Within HSEsol, MgTiTeO6 (P312, trigonal) is found to have a lowest zone-center optical phonon frequency (negative if imaginary) of 96.77 cm^-1.

Interstitial H in In2GaF5 (C2/c) was studied in HSE06 hybrid DFT, where its (+1/−1) charge transition level above the VBM equals 1.58 eV and its (+1/−1) charge transition level below the CBM equals 1.33 eV.

Within HSE06 hybrid DFT, Cd4CrPaO8 (cadmium chromium protactinium oxide) (R3m, rhombohedral) is found to have a largest magnitude of the magnetisation integrated over one Cr-centred atomic sphere of 2.46 μB.

Within r2SCAN meta-GGA, melt-quenched amorphous SiYOx (Si:Y = 81:19) (remark: a learned potential made the glass) is found to have an energy of formation of -3.063 eV per atom.

Within r2SCAN meta-GGA, intermetallic LiCeSn (P6_3mc, hexagonal) is found to have a magnetization of 0.039 T and a degree of spin polarisation at the Fermi energy of 18 %.

Within r2SCAN with HSE06 band edges, the crystalline Mo3Ti/a-Al2O3 interface, interfacial oxygen 4.5 nm⁻² (remark: a learned potential made the glass; doubtful) is found to have a Schottky barrier height for holes of 4.245 eV.

Within r2SCAN+U, WO(PO4) (P2_12_12_1, orthorhombic) is found to have a mean atomic spin moment of tungsten including its induced spin density of 1 μB.

Within r2SCAN meta-GGA, BiAuO2 (bismuth gold oxide) (P2_1/m, monoclinic) is found to have a highest polar LO phonon frequency of 648 cm^-1.

Within r2SCAN meta-GGA, ZnGa4Al7 (P-3m1) is found to have a principal EFG component Vzz at the Zn site of -2.22 ×10²¹ V/m², an electric field gradient asymmetry η at the zinc nucleus of 0.00, a magnitude of CQ(Zn) of 6.56 MHz and a highest Zn NQR frequency of 1.97 MHz.

intermetallic FrPbBi (Imm2, orthorhombic) was studied in PET-MAD-S 1.6 (machine-learned potential) (remark: doubtful: it relaxed to a cell whose proportions differ from the given one's by over 8%), where its compression modulus equals 12 GPa.

Within r2SCAN+rVV10, Cs2PdH4 (cesium palladium hydride) (P4_2/mnm, tetragonal) is found to have an electron effective mass m* of 1.20 m0.

Within r2SCAN meta-GGA, intermetallic La3NiPt8 (Cm, monoclinic) is found to have a Pt 5d electron count per atom (filled states) of 8.9 and an occupied Pt 5d band centre relative to EF of -3.41 eV.

intermetallic NbVNiIr (Pmmm, orthorhombic) was studied in r2SCAN meta-GGA, where its bare plasma frequency ωpl equals 5.00 eV, its root mean square (RMS) electron velocity on the Fermi surface equals 4.45 ×10⁵ m/s, its product of electrical resistivity ρ and carrier mean free path λ equals 9.39 ×10⁻¹⁶ Ω m², its plasma frequency along the direction where it is lowest equals 4.30 eV, its maximum plasma frequency equals 5.72 eV and its ρλ along the most favorable axis equals 7.79 ×10⁻¹⁶ Ω m².

intermetallic Ir4SnBi12 (Im-3, cubic) was studied in r2SCAN+rVV10, where its Ir–Bi nearest-neighbor distance equals 2.72 Å and its Sn–Bi nearest-neighbor distance equals 3.58 Å.

MgCo(OH)2Cl2 (P3m1) was studied in r2SCAN+U+rVV10, where its magnetic moment at the Co site equals 2.61 μB.

Within r2SCAN meta-GGA, intermetallic Rh4IrCu (C2/m, monoclinic) is found to have a Rh 4d electron count per atom (filled states) of 8.2, an occupied Rh 4d band centre relative to EF of -3.05 eV, an Ir 5d electron count per atom (filled states) of 7.8, an occupied Ir 5d band centre relative to EF of -3.45 eV, a Cu 3d electron count per atom (filled states) of 9.7 and an occupied Cu 3d band centre relative to EF of -2.84 eV.

Within r2SCAN meta-GGA, Ag2VO2(AsO4) (P-1, triclinic) is found to have an electron–LO-phonon coupling constant αe of 6.10 and an effective longitudinal optical phonon frequency of 34 meV.

Within r2SCAN meta-GGA, LiSr2CuAs2 (lithium strontium copper arsenide) (P-6m2, hexagonal) is found to have a Cu 3d electron count per atom (filled states) of 9.8, a centroid of the occupied Cu 3d PDOS (E_VBM = 0) of -2.92 eV, an As 4s electron count per atom (filled states) of 1.7, a centroid of the occupied As 4s PDOS (E_VBM = 0) of -10.47 eV, an As 4p electron count per atom (filled states) of 4.8 and a centroid of the occupied As 4p PDOS (E_VBM = 0) of -2.28 eV.

Within rVV10, GeSbTe3 (P2_1/m, monoclinic) (external pressure of 1 GPa) is found to have a lowest zone-center optical phonon frequency (negative if imaginary) of 36.30 cm^-1.

The (110) face of olivine FePO4 (outermost layer a half-occupied layer of O, subsurface Fe, a half-occupied layer of O and P) was studied in r2SCAN+U, where its change in distance of the outermost O atoms from the slab midplane on relaxation equals -0.16 Å.

Within GW (G0W0 from r2SCAN), MgP4 (magnesium phosphide) (P2_1/c, monoclinic) is found to have a computed min. direct gap of 1.51 eV, a quasiparticle weight at the valence band maximum of 0.76 and a quasi-particle pole strength at the conduction band bottom of 0.78.

Within optPBE-vdW, cubic perovskite SrFeO3 (Pm-3m) (+1% biaxial strain in the (111) plane) is found to have a net spin moment of 0.7 μB/atom. Experimentally, unstrained SrFeO3 (Pm-3m) has a saturation moment per atom of 0.7 μB (in a saturating field, 4 K, pulsed-field magnetization along [111]).

Within r2SCAN meta-GGA, Rb3CaCd2F9 (rubidium calcium cadmium fluoride) (P-3m1, trigonal) is found to have a principal EFG component Vzz at the Ca site of -0.091 ×10²¹ V/m², an electric field gradient asymmetry η at the calcium nucleus of 0.00, a magnitude of CQ(Ca) of 0.089 MHz, a highest Ca NQR frequency of 0.019 MHz, a principal EFG component Vzz at the Cd site of 0.096 ×10²¹ V/m² and an electric field gradient asymmetry η at the cadmium nucleus of 0.00.

Y2AuC (yttrium gold carbide) (P6_3/mmc, hexagonal) was studied in r2SCAN meta-GGA, where its reflectivity for light of wavelength 450 nm equals 58 %, its reflectivity for light of wavelength 550 nm equals 47 %, its reflectivity for light of wavelength 633 nm equals 45 % and its reflectivity for light of wavelength 650 nm equals 45 %.

Within r2SCAN meta-GGA, MgRuSbO6 (P4_2nm, tetragonal) is found to have an elastic modulus c11 of 238 GPa, an elastic modulus c12 of 176 GPa, an elastic modulus c13 of 125 GPa, an elastic modulus c33 of 408 GPa, an elastic modulus c44 of 100 GPa and an elastic modulus c66 of 193 GPa.

Td-MoTe2/single-layer ZrSe2 was studied in r2SCAN+rVV10, where its unrelaxed work of separation W_sep equals 0.286 J m⁻², its interlayer distance equals 3.22 Å, its work function Φ of the contact equals 4.646 eV and its vacuum level (VL) shift due to the added sheet equals 0.543 eV.

Within r2SCAN+rVV10, La2CoS (lanthanum cobalt sulfide) (Cmcm, orthorhombic) is found to have an average Bader volume per La atom of 25.2 Å3, an average Bader volume per Co atom of 24.0 Å3 and an average Bader volume per S atom of 27.9 Å3.

Within r2SCAN+rVV10 with HSE06 band edges, Ba5Sb4(001) (Cmce) grown on KCl(100) (Fm-3m) is found to have a valence band offset (Ba5Sb4 relative to KCl) of 5.41 eV and a conduction band offset (Ba5Sb4 relative to KCl) of -0.47 eV.

NiPd2Ge4 (R-3m) was studied in r2SCAN meta-GGA, where its formation energy equals -0.2 eV per atom.

Within HSE12s, intermetallic Zr2WAu (Fm-3m, cubic) is found to have a volume per atom of 19 Å3/atom.

Within r2SCAN meta-GGA, c-BP (under biaxial strain of -1.2% in the (111) plane) is found to have a volume per atom of 11 Å3/atom. When unstrained BP (F-43m) is measured, the volume is 11.68 Å³/atom (diffraction).

Sb replacing Ge (Sb(Ge)) in ZnGa2GeN4 (I-42m, tetragonal) was studied in r2SCAN with HSE06 band edges, where its (+1/0) charge transition level above the VBM equals 2.96 eV and its donor ionization energy (+1/0) equals 0.03 eV.